DFT results

DFT-r2SCAN predicts that cubic Laves phase Ni<sub>2</sub>Zr has a volume of 14 Å³ per atom. When Ni2Zr (Fd-3m) is measured, the volume is 13.78 Å³/atom (diffraction).

DFT-r2SCAN gives GeTa4C4Sn (space group I-4) a volume of 16 Å³ per atom.

PET-OMat-S (machine-learned potential) gives zinc-blende MgSe (space group F-43m) a volume of 27 Å³ per atom.

r2SCAN+rVV10 predicts that FrRb3I4 (space group Cmmm) has a volume of 52 Å³ per atom.

DFT-r2SCAN predicts that Ta5C4 (space group I4/mmm) has a volume of 12 Å³ per atom.

HISS predicts that SrCr<sub>2</sub>C<sub>2</sub> (strontium chromium carbide) (space group I4/mmm) (remark: doubtful) has a volume of 15 Å³ per atom.

r2SCAN+rVV10 gives C<sub>10</sub>H<sub>17</sub>N<sub>3</sub>O<sub>5</sub> (space group P-1) a volume of 8 Å³ per atom.

DFT-HSE06 gives Zn<sub>4</sub>CdSe<sub>4</sub>Te (space group R3m) (+1.6% biaxial strain in the (11-20) plane) a volume of 26 Å³ per atom.

r2SCAN+rVV10 gives MgAg<sub>4</sub>Bi<sub>2</sub> intermetallic (space group P4<sub>2</sub>/mnm) a volume of 22 Å³ per atom.

DFT-HSE06 gives MgCr<sub>2</sub>O<sub>5</sub> (magnesium chromium oxide) (space group Cmcm) a volume of 12 Å³ per atom.

DFT-r2SCAN predicts that Ce<sub>8</sub>CN<sub>3</sub>Cl<sub>4</sub> (space group R-3m) has a volume of 21 Å³ per atom.

DFT-PBEsol gives Co<sub>2</sub>FeSi (cobalt iron silicide) (space group Fm-3m) a volume of 11 Å³ per atom.